Calculated properties

HfZnBi (I4/mmm) | PBEsol | mean atomic volume: 21.7 Å³/atom
Y3AlTe6 (R-3) | r2SCAN | volumetric mass density: 5.362 g cm⁻³ | average nearest-neighbor distance: 2.909 Å | unit cell dimension a: 7.494 Å | unit cell dimension c: 20.23 Å | first-shell ⟨d⟩ at the Y site: 3.132 Å
CaMg2Bi2 (P-3m1) | r2SCAN+rVV10 | √⟨u²⟩ per Cartesian component for Ca at 298 K: 0.119 Å | √⟨u²⟩ per Cartesian component for Mg at 298 K: 0.117 Å | √⟨u²⟩ per Cartesian component for Bi at 298 K: 0.102 Å
LaMn2Pt3 (P6/mmm) | r2SCAN (remark: metallic, and in good metals electrons carry most of the heat) | B/G ratio: 2.05 | longitudinal wave speed cL: 4.35 km/s | transverse sound velocity: 2.37 km/s | vm: 2.64 km/s | Debye characteristic temperature: 297 K | amorphous limit of the lattice thermal conductivity: 0.72 W/m-K
RbAgSeCl6 (P312) | r2SCAN+rVV10 | Vzz(Rb): -1.85 ×10²¹ V/m² | ηQ(Rb): 0.00 | absolute value of the nuclear quadrupole coupling constant of rubidium: 5.99 MHz | highest nuclear quadrupole resonance frequency of rubidium: 2.99 MHz | Vzz(Ag): 2.56 ×10²¹ V/m² | ηQ(Ag): 0.00
Y3PdCu2 (P4/mmm) | r2SCAN | mean atomic volume: 21.0 Å³/atom
Sn5S4Te (R-3m) | PBEsol | ΔHf: -0.42 eV per atom
Ti2Ir (I4/mmm) | r2SCAN | imaginary part of the interband dielectric function at 0.5 eV: 33 | imaginary part of the interband dielectric function at 0.75 eV: 41 | imaginary part of the interband dielectric function at 1 eV: 36 | imaginary part of the interband dielectric function at 1.25 eV: 35 | imaginary part of the interband dielectric function at 1.5 eV: 30 | imaginary part of the interband dielectric function at 2 eV: 33
AgNb(PO4)2 (C2/m) | r2SCAN+SOC (remark: The holes are so heavy that they may hop rather than move in bands, which the calculation assumes) | 900 K thermoelectric power (TEP) without doping: -852 μV K⁻¹
Y4AuSe3 (Cmmm) | r2SCAN | bulk modulus: 73 GPa
YPdGe2 (Immm) | r2SCAN | worst-axis ρ0λ: 39.5 ×10⁻¹⁶ Ω m²
TiNiAs (Pnma) | r2SCAN | mean atomic volume: 13.6 Å³/atom
HgMn2SnCl8 (P2/m) | r2SCAN+U+rVV10 | ΔHf: -1.24 eV per atom
Ba3Sc(CO3)F7 (Cmcm), S-on-F substitution, site 16h at 0.12 0.24 0.5, in the growth that favours it most | r2SCAN with HSE06 band edges (remark: further charges may be stable) | formation energy in the 0 charge state with the Fermi level at the valence band maximum: 2.84 eV | formation energy in the -1 charge state with the Fermi level at the valence band maximum: 5.56 eV
La2Pd4P3 (I-4m2) | r2SCAN (remark: metallic, and in good metals electrons carry most of the heat) | B/G ratio: 2.55 | longitudinal wave speed cL: 4.99 km/s | transverse sound velocity: 2.54 km/s | vm: 2.84 km/s | Debye characteristic temperature: 317 K | amorphous limit of the lattice thermal conductivity: 0.79 W/m-K
bismuth dioxide (C2/c) | r2SCANh | calculated E_gap: 2.42 eV; vs observed: optical gap 2.0 eV (at an unstated temperature)